| Crystal | Space group | System | measured | Method | Remark | Result |
|---|---|---|---|---|---|---|
| C8H5Cl2NO2S4 | P-1 | - | - | r²SCAN+rVV10 shifted to the HSE06 gap | - | E_onset (direct absorption, α = 1/μm) 3.01 eV; theoretical absorption onset relative to the band gap 0.04 eV; E_onset (direct absorption, α = 10/μm) 3.16 eV; coefficient of direct absorption for 589 nm light 0.00 per μm; ideal solar conversion efficiency of a 0.5 micron thick PV cell without phonon-assisted absorption 4.4 % |
| MgBa₂SbO₆ | Fm3̄m | - | - | GGA-PBEsol | doubtful | intrinsic resistivity at 300 K 52 uOhm cm |
| Th3P4-type Th₃Sb₄ | - | - | volume = 29.51 Å³/atom (diffraction) | r²SCAN+rVV10 | - | atomic volume 30 Å³ per atom |
| NiPt₂ | Cmcm | on the lattice of Ir2Ni | - | GGA-PBEsol | - | v_L (polycrystal) 5.080 km/s; S-wave velocity of the polycrystalline material 2.449 km/s; elastic-constant Debye temperature T_D 349.1 K |
| Sr₂CoB₂O₆ | C2/m | - | - | r²SCAN+U | - | average frequency weighted by the Sr partial VDOS 141 cm⁻¹; average frequency weighted by the Co partial VDOS 199 cm⁻¹; average frequency weighted by the B partial VDOS 895 cm⁻¹; average frequency weighted by the O partial VDOS 465 cm⁻¹ |
| amorphous SiN (atomic ratio Si:N = 95:5, density 2.297 g/cm³) | - | - | - | r²SCAN+rVV10 | a learned potential made the glass; this method failed its lab check; its conductivities tend to be low | Allen-Feldman thermal conductivity at 300 K 0.784 W/(m K); D_th at 300 K 0.470 mm²/s |
| Sn₃CoHf₂ | Cmmm | - | - | SevenNet-0 (machine-learned potential) | - | bulk modulus B_0 100 GPa |
| ScO2 | P-1 | +2% uniaxial strain along [001] | - | GGA-PBEsol | - | atomic volume 11 Å³ per atom |
| rock-salt InP | - | +1% biaxial strain in the (110) plane | - | vdW-DF-C09 | - | density of electronic states g(E) within roughly 0.2 eV on either side of the Fermi level 0.565 states/eV per atom; average Fermi velocity 7.287 10⁵ m/s; strain energy 2.000 meV atom⁻¹; direction-averaged in-plane stress σ_ip (positive for tension) 1.484 GPa |
| HfFeBi₂O₆ | P2₁/c | - | - | r²SCAN+U | - | energy above the hull (EAH) 71 meV atom⁻¹; calculated density 9.42 g/cm^3; ΔH_f (incl. SOC) -1.999 eV/atom |
| LaPd2Al5 | Immm | - | - | r²SCAN | - | Drude plasma energy ħΩ_p 5.04 eV; square root of the mean-square Fermi velocity 7.83 ×10⁵ m/s; product of resistivity and mean free path 15.9 ×10⁻¹⁶ Ω m²; ħω_p,min 4.44 eV; maximum Drude plasma frequency 5.32 eV; ρλ product along the best axis 14.1 ×10⁻¹⁶ Ω m² |
| Ta3Si5C8 | P3m1 | N substituting for C (site 3 of 8), 12.5% N | - | PBEsol+SOC | - | density of electronic states g(E) within roughly 0.4 eV on either side of the Fermi level 0.335 states/eV per atom |
| AgHg2GaSe3S | Cm | - | - | HSE | - | E_f -0.4 eV/atom |
| Mo₃ScK₃O₁₂ | Pca2₁ | - | - | r²SCAN | - | avg. Bader charge (K) 0.89 e; avg. Bader charge (Sc) 2.18 e; avg. Bader charge (Mo) 2.71 e; avg. Bader charge (O) -1.08 e |
| IrTl₂I₂Br₄ | C2/m | - | - | r²SCAN+rVV10 | - | conduction-band effective mass 1.60 mₑ |
| KAgN₂O₆ | C2/c | - | KAgN2O6 (P21/c): volume = 14.08 Å³/atom (diffraction) | r²SCAN | - | atomic volume 15 Å³ per atom |
| Fe₃CrMo₂ | R3̄m | - | - | r²SCAN | - | Drude plasma energy ħΩ_p 2.08 eV; square root of the mean-square Fermi velocity 1.28 ×10⁵ m/s; product of resistivity and mean free path 16.2 ×10⁻¹⁶ Ω m²; ħω_p,min 1.76 eV; maximum Drude plasma frequency 2.22 eV; ρλ product along the best axis 14.5 ×10⁻¹⁶ Ω m² |
| OsRbBr₆ | R3̄m | - | - | r²SCAN+rVV10 | - | magnetization M 0.0 Bohr magnetons per atom |
| C₁₂H₂₀N₂O₅ | P1̄ | - | - | r²SCAN+rVV10 | - | hole effective mass at 27° from the a axis 8.6 mₑ; m_h* at 6° from [101] 28 mₑ |
| ZrSnSSe3 | Pmn21 | sheet, 2 layers | - | rev-vdW-DF2 | - | work function Φ 6.1 eV |
| HgPb₂S₂I₂ | C2/m | - | - | PET-MAD-S 1.6+D3(BJ) (machine-learned potential) | - | atomic volume 32 Å³ per atom |
| ordered ScAl₀.₅In₀.₅ | Fm3̄m | - | - | SevenNet-0 (machine-learned potential) | - | lowest zone-centre optic mode frequency (negative when imaginary) 109.5 cm⁻¹ |
| o'-P2O5 | Pnma | - | refractive index = 1.545 (orthorhombic, form of density 3.0 g/cm3) | r²SCAN+rVV10 shifted to the HSE06 gap | - | n (E ∥ a, λ = 589 nm) 1.67; RI at 589 nm (along b) 1.61; index of refraction for c-polarized light (589 nm) 1.64 |
| chalcopyrite-type BeSiP₂ | - | - | - | r²SCAN | - | average total dielectric constant (electronic + ionic) 9.9; average polar optical phonon (POP) energy 66 meV; average phonon energy 47 meV |
| tetragonal Mn₃Ge | I4/mmm | (001) face, slab: large | - | RPBE | - | adsorption energy of atomic hydrogen at the GGA-RPBE level -0.65 eV; adsorption energy of atomic nitrogen at the GGA-RPBE level -1.45 eV; RPBE adsorption energy of H relative to that of N 0.80 eV |
| ordered LaI₀.₅Cl₂.₅ | Pm | - | - | HSE | - | theoretical bandgap 4.7 eV |
| β-Si₃N₄ | - | Tiᵢ migration, q = +2, unpaired electrons: 2 | - | r²SCAN | this method missed its lab check | migration barrier along [0 0 1] 0.67 eV |
| CuYSi | P6̄2m | - | - | r²SCAN | - | theoretical bandgap 0.0 eV |
| GaCu₂PdSc₄ | R3̄m | neutral Ga antisite on the Sc site (8-fold site), 32-atom cell, from the pure elements | - | PET-OMAD-S (machine-learned potential) | - | defect formation energy 0.7 eV |
| BaSr2Ca2Ge2N6 | C2/m | (11-1) surface | - | r²SCAN | - | γ_surf 1.0 J/m² |
| Hg3SeS2 | C2 | - | - | r²SCAN+rVV10 | - | modulus of rigidity (G) 14 GPa; Young's modulus 36 GPa |
| Sn₂C₉Si | P3m1 | - | - | PET-MAD-S 1.6 (machine-learned potential) | - | lowest zone-centre optic mode frequency (negative when imaginary) -128.6 cm⁻¹ |